First-principles data

## Al5FeTi (space group P4/mmm, tetragonal)
r²SCAN results
convex hull distance ΔE_hull: 42 meV/atom
cohesive energy: 4.22 eV per atom
density of states at the Fermi level: 0.42 per eV per atom
bare Sommerfeld coefficient: 6.86 mJ/(mol K²)
density: 3.69 g cm⁻³

## Fe2YSrO6 (space group Pmn2_1, orthorhombic)
r2SCAN+U results
convex hull distance ΔE_hull: 36 meV/atom
density of states at the Fermi level: 0.21 per eV per atom
bare Sommerfeld coefficient: 4.9 mJ/(mol K²)
density: 5.59 g cm⁻³

## ZnRu2MgY4 (space group R-3m, rhombohedral)
r²SCAN results
convex hull distance ΔE_hull: 61 meV/atom
cohesive energy: 4.31 eV per atom
density of states at the Fermi level: 0.57 per eV per atom
bare Sommerfeld coefficient: 10.80 mJ/(mol K²)
density: 6.22 g cm⁻³

## Ga2Cu9Sr3 (space group Immm, orthorhombic)
r²SCAN results
convex hull distance ΔE_hull: 67 meV/atom
cohesive energy: 3.41 eV per atom
density of states at the Fermi level: 0.39 per eV per atom
bare Sommerfeld coefficient: 13.0 mJ/(mol K²)
density: 6.20 g cm⁻³

## MnFe5Al4 (space group Pmm2)
r²SCAN results
convex hull distance ΔE_hull: 81 meV/atom
cohesive energy: 4.26 eV per atom
density of states at the Fermi level: 0.47 per eV per atom
bare Sommerfeld coefficient: 11.2 mJ/(mol K²)
density: 5.73 g cm⁻³

## NiMoSrP2 (space group I-4m2, tetragonal)
r²SCAN results
convex hull distance ΔE_hull: 24 meV/atom
cohesive energy: 4.63 eV per atom
density of states at the Fermi level: 0.38 per eV per atom
bare Sommerfeld coefficient: 4.45 mJ/(mol K²)
density: 5.44 g cm⁻³

## Co3SrSi7 (space group R-3c, rhombohedral)
r²SCAN results
convex hull distance ΔE_hull: 175 meV/atom
cohesive energy: 4.68 eV per atom
density of states at the Fermi level: 0.24 per eV per atom
bare Sommerfeld coefficient: 6.3 mJ/(mol K²)
density: 5.07 g cm⁻³

## Ni7Pr2P4 (space group Pmn2_1, orthorhombic)
r²SCAN results
convex hull distance ΔE_hull: 1 meV/atom
density of states at the Fermi level: 0.53 per eV per atom
bare Sommerfeld coefficient: 16.1 mJ/(mol K²)
density: 7.38 g cm⁻³

## Sn4ZnNi3Y2 (space group P-4m2, tetragonal)
r²SCAN results
convex hull distance ΔE_hull: 53 meV/atom
cohesive energy: 4.15 eV per atom
density of states at the Fermi level: 0.36 per eV per atom
bare Sommerfeld coefficient: 8.4 mJ/(mol K²)
density: 7.58 g cm⁻³
formation energy with SOC: -0.477 eV per atom

## MnPd5Al2 (space group I4/mmm)
r²SCAN results
convex hull distance ΔE_hull: 37 meV/atom
cohesive energy: 4.58 eV per atom
density of states at the Fermi level: 0.33 per eV per atom
bare Sommerfeld coefficient: 6.16 mJ/(mol K²)
density: 9.16 g cm⁻³

## Sn6CuCa2 (space group Amm2, orthorhombic)
r²SCAN results
convex hull distance ΔE_hull: 39 meV/atom
cohesive energy: 3.40 eV per atom
density of states at the Fermi level: 0.34 per eV per atom
bare Sommerfeld coefficient: 7.20 mJ/(mol K²)
density: 5.97 g cm⁻³
formation energy with SOC: -0.329 eV per atom

## ZnRh9Ti2 (space group P4/mmm, tetragonal)
r²SCAN results
convex hull distance ΔE_hull: 29 meV/atom
cohesive energy: 5.49 eV per atom
density of states at the Fermi level: 0.96 per eV per atom
bare Sommerfeld coefficient: 27.1 mJ/(mol K²)
density: 10.85 g cm⁻³

## CuSc2Se (space group Cmcm, orthorhombic)
r²SCAN results
convex hull distance ΔE_hull: 18 meV/atom
cohesive energy: 4.65 eV per atom
density of states at the Fermi level: 0.53 per eV per atom
bare Sommerfeld coefficient: 5.04 mJ/(mol K²)
density: 5.05 g cm⁻³

## Ga2Pt4NiMg (space group P4/mmm, tetragonal)
r²SCAN results
convex hull distance ΔE_hull: 17 meV/atom
cohesive energy: 5.00 eV per atom
density of states at the Fermi level: 0.21 per eV per atom
bare Sommerfeld coefficient: 4.00 mJ/(mol K²)
density: 14.62 g cm⁻³
formation energy with SOC: -0.625 eV per atom

## InRh6Hf5 (space group Immm, orthorhombic)
r²SCAN results
convex hull distance ΔE_hull: 43 meV/atom
cohesive energy: 6.45 eV per atom
density of states at the Fermi level: 0.59 per eV per atom
bare Sommerfeld coefficient: 16.7 mJ/(mol K²)
density: 13.12 g cm⁻³
formation energy with SOC: -0.884 eV per atom

## Bi2Ca (space group Cmcm, orthorhombic)
r2SCAN+rVV10 results
convex hull distance ΔE_hull: 0.0 meV/atom
cohesive energy: 3.08 eV per atom
density of states at the Fermi level: 0.29 per eV per atom
bare Sommerfeld coefficient: 2.04 mJ/(mol K²)
density: 8.30 g cm⁻³
formation energy with SOC: -0.634 eV per atom
expt.: Sommerfeld coefficient 4.11 mJ/(mol K²) (after taking off 0.5 for impurity phases, from 0.9 to 1.8 K, from the heat capacity, on a single crystal)

## CuRh3Sr2Sb4 (space group P-4m2, tetragonal)
r²SCAN results
convex hull distance ΔE_hull: 47 meV/atom
cohesive energy: 4.10 eV per atom
density of states at the Fermi level: 0.49 per eV per atom
bare Sommerfeld coefficient: 11.4 mJ/(mol K²)
density: 7.72 g cm⁻³
formation energy with SOC: -0.696 eV per atom

## NiPd2S2 (space group Ibam)
r²SCAN results
convex hull distance ΔE_hull: 112 meV/atom
cohesive energy: 4.05 eV per atom
density of states at the Fermi level: 0.63 per eV per atom
bare Sommerfeld coefficient: 7.45 mJ/(mol K²)
density: 7.68 g cm⁻³

## Al2Pd2Ir (space group Cmmm, orthorhombic)
r²SCAN results
convex hull distance ΔE_hull: 60 meV/atom
cohesive energy: 5.35 eV per atom
density of states at the Fermi level: 0.16 per eV per atom
bare Sommerfeld coefficient: 1.90 mJ/(mol K²)
density: 10.55 g cm⁻³
formation energy with SOC: -0.838 eV per atom

## Sn4SeS5 (space group C2/m, monoclinic)
r2SCAN+rVV10 results
convex hull distance ΔE_hull: 104 meV/atom
cohesive energy: 3.60 eV per atom
density of states at the Fermi level: 0.27 per eV per atom
bare Sommerfeld coefficient: 6.4 mJ/(mol K²)
density: 4.61 g cm⁻³
formation energy with SOC: -0.402 eV per atom

## Nb5Si3N (space group P6_3/mcm, hexagonal)
r²SCAN results
convex hull distance ΔE_hull: 3 meV/atom
cohesive energy: 6.52 eV per atom
density of states at the Fermi level: 0.35 per eV per atom
bare Sommerfeld coefficient: 7.38 mJ/(mol K²)
density: 7.14 g cm⁻³

## GaAu3La2Ge4 (space group P-4m2, tetragonal)
r²SCAN results
convex hull distance ΔE_hull: 50 meV/atom
cohesive energy: 4.26 eV per atom
density of states at the Fermi level: 0.23 per eV per atom
bare Sommerfeld coefficient: 5.4 mJ/(mol K²)
density: 9.69 g cm⁻³
formation energy with SOC: -0.629 eV per atom

## RhRu2Y3 (space group P4/mmm, tetragonal)
r²SCAN results
convex hull distance ΔE_hull: 12 meV/atom
cohesive energy: 5.57 eV per atom
density of states at the Fermi level: 0.50 per eV per atom
bare Sommerfeld coefficient: 7.14 mJ/(mol K²)
density: 8.07 g cm⁻³

## AlZnIrCa (space group C2/m, monoclinic)
r²SCAN results
convex hull distance ΔE_hull: 72 meV/atom
cohesive energy: 4.16 eV per atom
density of states at the Fermi level: 0.50 per eV per atom
bare Sommerfeld coefficient: 4.68 mJ/(mol K²)
density: 6.87 g cm⁻³
formation energy with SOC: -0.575 eV per atom